DFT results

Formula & Symmetry & System & Theory & Volume [Å³/atom] & experiment \\
\hline
H₆IrLiMn & No. 216 & - & r2SCAN & 8.0 & - \\
Al₂GaN₆Y₃ & No. 156 & - & SCAN+rVV10 & 14.3 & - \\
PdRu & No. 166 & - & r2SCAN & 14.2 & - \\
PRbS₃ & No. 71 & - & HSE06 & 29.8 & - \\
Ca₃Ge₄Ir₂ & No. 12 & - & PBEsol & 20.2 & - \\
Ag₇CsS₄ & No. 85 & - & r2SCAN & 22.2 & volume 21.90 Å³/atom (296 K, diffraction) \\
Al₅As₃In₂Sb₄ & No. 160 & - & LC-ωPBE+SOC & 26.8 & - \\
half-Heusler IrMnSn & - & - & B3LYP & 20.3 & volume 19.69 Å³/atom (diffraction) \\
IrRhZr₂ & No. 63 & - & r2SCAN & 18.2 & - \\
CoMoNbRu & No. 216 & - & PBEsol & 14.0 & - \\
C₇H₁₄F₃O₃STe₂ & No. 2 & - & r2SCAN+rVV10 & 10.7 & - \\
Rb2NaInCl4 & P2/m & - & r2SCAN & 31.7 & - \\
ordered In₂Se₂.₅S₀.₅ & No. 8 & [010] axis strained uniaxially by -2.4% & PET-OMat-S+D3(BJ) (machine-learned potential) & 24.7 & - \\
Hf2C & P-3m1 & - & r2SCAN & 16.5 & - \\
K₂S₅Ti₂ & No. 15 & - & r2SCANh & 24.2 & - \\
BCo₃MnY & No. 191 & - & r2SCAN & 12.9 & - \\